Calculated properties

* TiCoKO₄ (No. 5): HSE06 calculated band gap 4.03 eV
* WTl₂O₄ (No. 164): r2SCAN, of the electrons alone, at long wavelengths refractive index 1.999, birefringence 0.011; vs observed: WTl2O4 (phase not stated): refractive index = 2.08 (at 589 nm)
* Hf₅CN₄ (No. 166): GGA-PBEsol formation energy -1.81 eV/atom
* L12 AlZr₃: GGA-PBE volume 21.0 Å³/atom; vs observed: volume = 21.18 Å³/atom (diffraction)
* MoBr₂F (No. 12): rev-vdW-DF2 volume 22.9 Å³/atom
* NiNa₄OF₄ (No. 160): r2SCAN+U density 3.51 g/cm³
* BaGe₂Br₆ (No. 123): r2SCAN+rVV10 volume 35.6 Å³/atom
* VCrO₃ (No. 148): GGA-PBE largest atomic moment 2.22 μB, magnetisation 0.00 T, size of the spin polarisation at Fermi level 0.0 %, lead of parallel spins over the best other order -99.2 meV per magnetic atom